Calculated properties

Calculations on rhombohedral BiInTe$_3$ (R3m, no. 160) with r²SCAN+rVV10 (remark: doubtful: it includes the strain energy of another functional's geometry) yield a formation enthalpy of -0.31 eV atom⁻¹.

With BEEF-vdW, we obtain for CuAl2-type FeGe$_2$ a formation enthalpy of 0.00 eV atom⁻¹.

Calculations on Ho3ScO6 (R-3) with HSE06 yield a formation enthalpy of -3.75 eV atom⁻¹.

With PBEsol, we obtain for cubic Zr$_6$SnSi (Pm-3, no. 200) a formation enthalpy of -0.40 eV atom⁻¹.

With r²SCAN, we obtain for Mn13Si2 (P-1) a formation enthalpy of -0.07 eV atom⁻¹.

Calculations on hexagonal CaPdO$_3$ (P6$_3$mc, no. 186) with HSE06 yield a formation enthalpy of -1.33 eV atom⁻¹.

With LDA, we obtain for In2GaAl2N5 (I-4m2) a formation enthalpy of -0.89 eV atom⁻¹.

In the lab, ZnSiAs2 (I-42d) shows a formation enthalpy of -92.9 kJ/mol. Calculations on chalcopyrite ZnSiAs$_2$ (I-42d, no. 122) with PBEsol yield a formation enthalpy of -0.17 eV atom⁻¹.

With r²SCAN, we obtain for RbCuC2 (P42/mmc) a formation enthalpy of 0.17 eV atom⁻¹.

With PBEsol, we obtain for tetragonal Ag$_2$ZnBr$_4$ (I-4, no. 82) a formation enthalpy of -0.65 eV atom⁻¹.

With r²SCAN, we obtain for tetragonal Mg$_2$IrPt$_9$ (P4/mmm, no. 123) a formation enthalpy of -0.39 eV atom⁻¹.

When ScCl3 (R-3) is measured, the formation enthalpy is -215 kcal/mol (BiI3 type, 298 K). Calculations on rhombohedral ScCl$_3$ (R-3, no. 148) with r²SCAN+rVV10 yield a formation enthalpy of -2.51 eV atom⁻¹.

With PBEsol, we obtain for trigonal Sc$_5$Zr$_5$N$_4$ (P-3m1, no. 164) a formation enthalpy of -1.19 eV atom⁻¹.

Calculations on CsLaHgTe3 (Cmcm) with r²SCAN+rVV10 yield a formation enthalpy of -1.26 eV atom⁻¹.

Calculations on monoclinic KH$_2$At (P2$_1$/m, no. 11) with r²SCAN+rVV10 yield a formation enthalpy of -0.71 eV atom⁻¹.

With HSE06, we obtain for tetragonal Hg$_4$S$_2$SeTe (P-4m2, no. 115) (remark: doubtful: it includes the strain energy of another functional's geometry) a formation enthalpy of -0.23 eV atom⁻¹.

With r²SCAN+rVV10, we obtain for tetragonal BaNd$_2$PdO$_5$ (P4/mbm, no. 127) a formation enthalpy of -2.93 eV atom⁻¹.

Calculations on monoclinic Sc$_2$Mn$_2$Sn$_2$C (C2/m, no. 12) with r²SCAN yield a formation enthalpy of -0.44 eV atom⁻¹.

With r²SCAN, we obtain for monoclinic La$_4$NiAu (P2$_1$/m, no. 11) a formation enthalpy of -0.39 eV atom⁻¹.

Measurements on Co2FeSi (Fm-3m) find a formation enthalpy of -154 kJ/mol (powder, 298 K, high-temperature direct synthesis calorimetry). With r²SCAN, we obtain for cubic Co$_2$FeSi (Fm-3m, no. 225) a formation enthalpy of -0.42 eV atom⁻¹.

Calculations on Yb3Pt3TlPb2 (Amm2) with r²SCAN yield a formation enthalpy of -0.85 eV atom⁻¹.

Calculations on orthorhombic SrCu$_5$Ge$_2$ (Immm, no. 71) with r²SCAN yield a formation enthalpy of -0.14 eV atom⁻¹.

Calculations on Li2HgMnBr6 (R3) with r²SCAN+U+rVV10 yield a formation enthalpy of -1.20 eV atom⁻¹.

Calculations on tetragonal ZnIn$_2$Se$_4$ (P-42m, no. 111) with r²SCAN+rVV10 yield a formation enthalpy of -0.73 eV atom⁻¹.

With vdW-DF3-opt2, we obtain for trigonal NbW$_3$S$_2$Se$_6$ (P3m1, no. 156) a formation enthalpy of -0.75 eV atom⁻¹.

In experiments on BaMoO4 (I41/a), the formation enthalpy is -1507.5 kJ/mol (298 K). With r²SCAN+U, we obtain for BaMoO4 (Pnma) a formation enthalpy of -2.62 eV atom⁻¹.

With HSE06, we obtain for rhombohedral ScInS$_2$ (R3m, no. 160) a formation enthalpy of -1.44 eV atom⁻¹.

Experimentally, TiCl2 (P-3m1) has a formation enthalpy of -1.775 eV/atom (298 K). Calculations on CdI2-type TiCl$_2$ (P-3m1, no. 164) with PBE yield a formation enthalpy of -1.48 eV atom⁻¹.

With r²SCAN, we obtain for cubic Ca$_8$Pt (Fm-3m, no. 225) a formation enthalpy of -0.28 eV atom⁻¹.

With r²SCAN+rVV10, we obtain for monoclinic C$_{13}$H$_{10}$Br$_2$N$_2$ (C2/c, no. 15) a formation enthalpy of 0.09 eV atom⁻¹.

Calculations on orthorhombic Ru$_7$Ge (Cmmm, no. 65) with r²SCAN yield a formation enthalpy of 0.08 eV atom⁻¹.

With r²SCAN+rVV10, we obtain for trigonal TiRuS$_3$ (P-31c, no. 163) a formation enthalpy of -1.14 eV atom⁻¹.